## Ca12RhV7O32 (#1)
DFT-HSE06 results
calculated minimum direct band gap: 2.79 eV

## CdGaON (#29)
DFT-HSE06 results
calculated minimum direct band gap: 1.65 eV
calculated energy gap including spin-orbit interaction: 1.64 eV

## TaNb2VIr4Ge4 (#25)
DFT-r2SCAN results
calculated minimum direct band gap: 0.81 eV

## ScSb2S4Br (#12)
r2SCAN+rVV10 results
calculated minimum direct band gap: 1.88 eV
calculated energy gap including spin-orbit interaction: 1.76 eV

## cadmium phosphorus triselenide (#12)
DFT-HSE06 results
calculated minimum direct band gap: 2.49 eV
calculated energy gap including spin-orbit interaction: 2.05 eV
measured: Cd2P2Se6 (rhombohedral, R-3): band gap = 2.28 eV

## perovskite potassium cobalt fluoride (#221)
HSEsol results
calculated minimum direct band gap: 4.82 eV

## stibiocolumbite (NbSbO4)
DFT-HSE06 results
calculated minimum direct band gap: 3.82 eV
calculated energy gap including spin-orbit interaction: 3.71 eV
measured: band gap = 3.12 eV (powder), band gap = 3.1 eV (powder)

## Pb2Zn3(PO4)2(TeO3)2 (P21/c)
DFT-HSE06 results
calculated minimum direct band gap: 4.41 eV
calculated energy gap including spin-orbit interaction: 4.07 eV
calculated lowest direct energy gap with spin–orbit effects: 4.24 eV

## chalcopyrite magnesium germanium phosphide
DFT-HSE06 results
calculated minimum direct band gap: 2.11 eV
measured: MgGeP2 (sphalerite, F-43m): band gap = 2.0 eV

## Tl2MnFeCl6 (#12)
r2SCAN+U+rVV10 results
calculated minimum direct band gap: 2.74 eV
calculated energy gap including spin-orbit interaction: 2.70 eV

## In3CrS6 (#146)
DFT-HSE06 results
calculated minimum direct band gap: 2.36 eV

## YBiTeO6 (#163)
DFT-HSE06 results
calculated minimum direct band gap: 3.46 eV
calculated energy gap including spin-orbit interaction: 3.02 eV
calculated lowest direct energy gap with spin–orbit effects: 3.02 eV

## gallium phosphide (#8)
DFT-HSE06 results
calculated minimum direct band gap: 1.89 eV
measured: GaP (F-43m): smallest direct gap = 2.74 eV (approximate)

## AlRhO3 (#12)
DFT-HSE06 results
calculated minimum direct band gap: 3.41 eV

## Sr3GeBr2 (#71)
DFT-HSE06 results
calculated minimum direct band gap: 0.48 eV
calculated energy gap including spin-orbit interaction: 0.46 eV
calculated lowest direct energy gap with spin–orbit effects: 0.48 eV

## RbCaBr2Cl (#127)
DFT-HSE06 results
calculated minimum direct band gap: 5.93 eV
calculated energy gap including spin-orbit interaction: 5.77 eV
calculated lowest direct energy gap with spin–orbit effects: 5.77 eV

## HgCd2Te2Se (Cmc21)
DFT-HSE06 results
calculated minimum direct band gap: 1.01 eV
calculated energy gap including spin-orbit interaction: 0.78 eV
calculated lowest direct energy gap with spin–orbit effects: 0.78 eV

## Sr2AmOsO6 (P21/c)
DFT-HSE06 results
calculated minimum direct band gap: 1.28 eV

## CuRhF6 (#163)
DFT-r2SCAN results
calculated minimum direct band gap: 0.30 eV

## RbMgScBr6 (P-31c)
DFT-HSE06 results
calculated minimum direct band gap: 4.75 eV
calculated energy gap including spin-orbit interaction: 4.57 eV
calculated lowest direct energy gap with spin–orbit effects: 4.57 eV

## Ge2Sb2Se5 (P-3m1)
r2SCANh results
calculated minimum direct band gap: 0.78 eV
ρ_calc: 5.68 g/cm3
energy above the lowest-energy combination of other phases: 85 meV atom⁻¹

## tetragonal CsPb2Br5, structure from r2SCAN with the rVV10 vdW correction
B3LYP results
calculated minimum direct band gap: 4.49 eV

## KOsCl6 (R-3)
DFT-HSE06 results
calculated minimum direct band gap: 2.22 eV

## Ga2(SeO4)3 (R-3)
DFT-HSE06 results
calculated minimum direct band gap: 4.93 eV
calculated energy gap including spin-orbit interaction: 4.92 eV

## Cu2SiS3 (#44)
DFT-HSE06 results
calculated minimum direct band gap: 1.17 eV
calculated energy gap including spin-orbit interaction: 1.15 eV
measured: Cu2SiS3 (Cc): band gap = 2.56 eV (powder)

## Rb3SnCl6 (#14)
r2SCAN+rVV10 results
calculated minimum direct band gap: 0.48 eV
calculated energy gap including spin-orbit interaction: 0.48 eV

## YAcO2S (P4mm)
DFT-HSE06 results
calculated minimum direct band gap: 4.57 eV
calculated energy gap including spin-orbit interaction: 4.29 eV
calculated lowest direct energy gap with spin–orbit effects: 4.42 eV

## ZnScGaO4 (Imma)
DFT-HSE06 results
calculated minimum direct band gap: 4.56 eV
calculated energy gap including spin-orbit interaction: 4.49 eV

## SrMg(CO3)2 (#148)
GW (G0W0@r2SCAN) results
calculated minimum direct band gap: 9.24 eV
spectral weight of the quasiparticle peak at the VBM: 0.81
quasiparticle weight at the conduction band minimum: 0.84
calculated energy gap including spin-orbit interaction: 9.02 eV
calculated lowest direct energy gap with spin–orbit effects: 9.24 eV

## ABW-type CsAlSiO4
DFT-HSE06 results
calculated minimum direct band gap: 6.40 eV
calculated energy gap including spin-orbit interaction: 6.40 eV

## C12H19N3O5 (#5)
DFT-HSE06 results
calculated minimum direct band gap: 4.86 eV
calculated energy gap including spin-orbit interaction: 4.83 eV

## Cs3RbZn2Cl8 (#164)
DFT-HSE06 results
calculated minimum direct band gap: 6.07 eV
calculated energy gap including spin-orbit interaction: 6.03 eV